Within DFT-r2SCAN, hexagonal Cr$_2$N (-1.6% uniaxial strain along [0001]) is found to have a volume per atom of 9.5 Å³/atom. In the lab, unstrained Cr2N (P-31m) shows a volume of 9.97 Å³/atom (diffraction).

ScNbC in Pmmn was studied in DFT-r2SCAN, where its volume per atom equals 15.7 Å³/atom.

BaSr$_3$Pd$_4$Ag$_2$ in C2 was studied in DFT-PBEsol, where its volume per atom equals 24.1 Å³/atom.

CaSn(CO$_3$)$_2$ in P2$_1$/c was studied in DFT-r2SCAN, where its volume per atom equals 13.6 Å³/atom.

Within MACE-MPA-0 (machine-learned potential), W$_2$Pt in I4/mcm is found to have a volume per atom of 16.1 Å³/atom.

Within r²SCAN+rVV10, SrRhBi in Pnma is found to have a volume per atom of 24.8 Å³/atom.

Sr2NiReO6 in I4/m was studied in PET-OMat-S (machine-learned potential), where its volume per atom equals 12.6 Å³/atom. Experimentally, Sr2NiReO6 (I4/m) has a volume of 12.17 Å³/atom (diffraction).

Anh-B (Mg$_{14}$Si$_5$O$_{24}$) (+1% biaxial strain in the (001) plane) was studied in AM05, where its volume per atom equals 10.1 Å³/atom. Measurements on unstrained Mg14Si5O24 (Pbam) find a volume of 9.72 Å³/atom (diffraction).

Within r²SCAN+rVV10, C$_{12}$H$_{14}$CdN$_4$O$_7$S in Cc is found to have a volume per atom of 10.3 Å³/atom.

Within DFT-r2SCAN, CsAlMo2O8 in P-3m1 is found to have a volume per atom of 18.1 Å³/atom. As measured, it has a volume of 17.87 Å³/atom (diffraction).

Ca4ReN5 in I4 was studied in DFT-r2SCAN, where its volume per atom equals 13.8 Å³/atom.

Within DFT-r2SCAN, Ca$_8$PtAg$_2$ in Cm is found to have a volume per atom of 32.9 Å³/atom.

Within r²SCAN+rVV10, PbTi$_2$O$_6$ in C2/m is found to have a volume per atom of 11.9 Å³/atom.

YSc2InN4 in Cmmm (+1% biaxial strain in the (001) plane) was studied in DFT-PBEsol, where its volume per atom equals 12.5 Å³/atom.

Within DFT-r2SCAN, NbPdPt in Cmcm is found to have a volume per atom of 15.7 Å³/atom.

Within DFT-r2SCAN, PdPt$_2$Cu in P4/mmm is found to have a volume per atom of 14.3 Å³/atom.

Within DFT-r2SCAN, Ba$_2$Sr$_3$Nb$_{10}$O$_{30}$ in P1 is found to have a volume per atom of 14.0 Å³/atom.

Within DFT-r2SCAN, Ca$_2$Pt$_3$Si in R$\bar{3}$m is found to have a volume per atom of 17.9 Å³/atom.

θ-CuAl2 in I4/mcm was studied in DFT-r2SCAN, where its volume per atom equals 14.4 Å³/atom. In the lab, it shows a volume of 14.96 Å³/atom (diffraction).

Within DFT-r2SCAN, CsNaCeF6 in P-31c is found to have a volume per atom of 22.3 Å³/atom.

MgAg$_2$SnSe$_4$ in I$\bar{4}$2m was studied in DFT-HSE06, where its volume per atom equals 27.6 Å³/atom.

Ga$_3$AlP$_2$As$_2$ in R3m was studied in PET-MAD-S 1.6 (machine-learned potential), where its volume per atom equals 21.5 Å³/atom.

Within DFT-r2SCAN, Ca$_5$Cu$_2$In in I4/mcm is found to have a volume per atom of 28.7 Å³/atom.

TmNiO3 in Pnma was studied in DFT-r2SCAN, where its volume per atom equals 10.2 Å³/atom. Experiment gives TmNiO3 (P21/c) a volume of 10.44 Å³/atom (diffraction).

Within DFT-HSE06, V$_3$Fe in Pm$\bar{3}$n (-2.25% biaxial strain in the (001) plane) is found to have a volume per atom of 11.6 Å³/atom.

HgScPuO6 in P-31c was studied in DFT-r2SCAN, where its volume per atom equals 13.8 Å³/atom.

Ca$_2$TiO$_4$ in I4/mmm was studied in PET-MAD-S 1.6 (machine-learned potential), where its volume per atom equals 12.4 Å³/atom.

ScTlSe2O8 in P-3m1 was studied in DFT-r2SCAN, where its volume per atom equals 17.2 Å³/atom.

CaLaAl$_2$Si$_2$ in C2/m was studied in DFT (LDA), where its volume per atom equals 21.4 Å³/atom.

Within r²SCAN+rVV10, AuScGeO5 in P212121 is found to have a volume per atom of 11.3 Å³/atom.

PuMgAsN in R$\bar{3}$m was studied in DFT-r2SCAN, where its volume per atom equals 18.8 Å³/atom.

SrPtAu$_4$ in P$\bar{6}$m2 was studied in DFT-r2SCAN, where its volume per atom equals 21.0 Å³/atom.